First-principles data

Cu3Zn(P2O7)2 [#14] by r²SCAN → shear elastic modulus 43.0 GPa, E-modulus 103 GPa, Poisson's ratio 0.20, crystal density 4.10 g/cm^3, bulk modulus under hydrostatic loading 47.8 GPa, universal anisotropy 1.5
Ca2NiAgN [#123] by r²SCAN → lightness (L*) 75, a* (CIELAB colour) 4, color parameter b* 4, CIELAB chroma C* 6
Sn2BiNbO6 [#146] by rev-vdW-DF2 → CBM effective mass 1.21 mₑ
Ca3Cu2Zn2P4 [P-3m1] by HSE (remark: doubtful) → theoretical max. energy gap near EF 0.682 eV
TlSe-type TlInTe2, (110) face by r2SCAN+rVV10 (remark: about 1.0 eV more on a face of like energy) → surface electron affinity Eea calculated with a semilocal XC functional 3.66 eV, surface semi-local DFT ionization potential (IP) 4.37 eV
wurtzite BeO [#186], F–vacancy defect pair (FO–VO) by r²SCAN (remark: F_O–v_O(-2) has rearranged away from the named sites) → E_bind for F_O^- + v_O^- -> (F_O–v_O)^2- (> 0 is attractive) 1.54 eV
Ba2RhZrO6 [#225] by r²SCAN → volume magnetization μ0M 0.085 T, spin polarization of the density of states at the Fermi level -100 %
LaAlO3, interstitial Cu diffusion, rhombohedral, 1+ charge state by CCSD(T) embedded in RPA+ (remark: this method missed its lab check) → energy barrier for migration in three dimensions 1.15 eV
Zr2Rh3Cu [#164] by r²SCAN → small-sphere absorption in water over the 400–700 nm range 11 μm²/μm³, small-sphere absorption in water over the 700–1350 nm range 5.2 μm²/μm³
SrNiGe2 [Cmcm] by r²SCAN → pressure derivative of the highest mode frequency 4.5 cm-1/GPa, mode Grüneisen parameter γ(ω_max) 1.42, smallest Gruneisen parameter of phonon modes at 50 cm-1 and above 0.9, B 76 GPa
C14H20N6O8S2Zn [#2] by HSE → theoretical direct gap Eg^dir 2.87 eV, theoretical SOC-corrected band gap 2.84 eV
YInTe2 [#156] by r2SCAN+rVV10 → number of electrons in occupied 5p states per Te atom 4.6, band center ε_5p − E_VBM of occupied Te states -2.63 eV
ZnLaSn [#129] by r²SCAN → intrinsic resistivity at 300 K 48.9 μΩ·cm
trigonal Ge2Sb2Te5(0001) deposited on orthorhombic Sr2Sn(100) by r2SCAN+rVV10 → ideal work of separation (W_sep) 0.72 J m-2, minimum atom–atom distance between film and substrate 3.20 Å
PdRhTe6 [#148] by r2SCAN+rVV10 → main component Vzz of the EFG tensor at Pd -1.90 ×10²¹ V/m², ηQ(Pd) 0.00, unsigned quadrupole coupling constant (QCC) of Pd 30.3 MHz, highest pure quadrupole resonance frequency of palladium 9.10 MHz, main component Vzz of the EFG tensor at Rh -2.45 ×10²¹ V/m², ηQ(Rh) 0.00
monoclinic BaSi2O5, substitutional C on the O site (CO), Wyckoff site 8f, x = 0.24, y = 0.44, z = 0.78 by HSE → (−/2−) defect level above the top of the valence band 5.07 eV, (−/2−) defect level below the bottom of the conduction band 1.51 eV
tetragonal CaWO4 by r2SCAN0 (remark: without LO-TO splitting) → highest phonon wavenumber at q = 0 (without LO–TO splitting) 967 cm^-1 [experiment: highest zone-centre phonon 910 cm⁻¹ (spontaneous Raman)]
SrPtCuAs2 [P4/nmm] by r²SCAN (remark: metallic, and in good metals electrons carry most of the heat) → Pugh's ductility index (B/G) 2.41, longitudinal elastic wave velocity (vl) 4.18 km/s, shear sound velocity 2.16 km/s, average sound velocity 2.42 km/s, Debye temperature 267 K, minimum lattice thermal conductivity 0.65 W/(m·K)
Ba2MgPd3As4 [#115] by r²SCAN → main component Vzz of the EFG tensor at Ba -2.62 ×10²¹ V/m², ηQ(Ba) 0.87, unsigned quadrupole coupling constant (QCC) of Ba 15.0 MHz, highest pure quadrupole resonance frequency of barium 8.38 MHz, main component Vzz of the EFG tensor at Mg 0.19 ×10²¹ V/m², ηQ(Mg) 0.00
YAgO2 [P63/mmc], at 16 GPa by r²SCAN → low-frequency dielectric constant 9.0
Ba2MnWO6 [#225], temperature: 300, grain: 50 by Boltzmann equation in PET-OMat, on a structure that the potential relaxed and DFT didn't → κl,avg (grain size 50 nm, 300 K, MLIP-BTE) 3.00 W/(m·K)
Bi2S2Se [#58] by HSE (remark: doubtful: it includes the strain energy of another functional's geometry) → formation energy from the elements -0.30 eV per atom
YScIn2O6 [R3], electrons by r2SCAN + spin-orbit coupling → thermopower at 900 K for a doping level of 1e+18 cm⁻³ -520 μV K⁻¹, thermopower at 900 K for a doping level of 1e+19 cm⁻³ -324 μV K⁻¹, thermopower at 900 K for a doping level of 1e+20 cm⁻³ -145 μV K⁻¹
AgAlSiS4 [#82], electrons as charge carriers by r2SCAN + spin-orbit coupling → thermopower at 900 K for a doping level of 1e+18 cm⁻³ -695 μV K⁻¹, thermopower at 900 K for a doping level of 1e+19 cm⁻³ -497 μV K⁻¹, thermopower at 900 K for a doping level of 1e+20 cm⁻³ -307 μV K⁻¹, thermopower at 900 K for a doping level of 1e+21 cm⁻³ -143 μV K⁻¹
LaFePoO6 [P-31c] by r2SCAN+U → V/N 14.3 Å³/atom
BaNbS4 [C2/c] by r2SCAN+rVV10 → DOS at EF 0.24 per eV per atom
HP2-SiS2, S interstitial (S_i), in the growth limit that most favours this defect by r2SCAN with HSE06 band edges → defect formation energy E^f for a mid-gap Fermi level 1.08 eV
LaNiAs [#194] by r²SCAN → interband contribution to ε2 at 0.5 eV 4.9, interband contribution to ε2 at 0.75 eV 8.5, interband contribution to ε2 at 1 eV 28, interband contribution to ε2 at 1.25 eV 19, interband contribution to ε2 at 1.5 eV 16, interband contribution to ε2 at 2 eV 17
ordered Cs1.5K0.5AuH3 [#164] by r2SCAN+rVV10 → average Bader volume of Cs 39.4 Å3, average Bader volume of K 22.5 Å3, average Bader volume of Au 36.4 Å3, average Bader volume of H 11.5 Å3
β-(Al0.125Ga0.875)2O3/β-(Al0.75In0.25)2O3 heterojunction on β-AlGaO3(001) by a dielectric-dependent hybrid + spin-orbit coupling (remark: this method failed a lab check: barrier for holes) → valence-band offset (first layer minus the second layer) 0.181 eV
Rb2SrCeS4 [#10] by HSE → theoretical direct gap Eg^dir 2.30 eV, theoretical SOC-corrected band gap 1.95 eV, theoretical lowest direct bandgap including spin-orbit interaction 2.17 eV
ordered Mg0.5Zn0.5Se [#8] by GW (G0W0 from r2SCAN) → theoretical electronic band gap 3.60 eV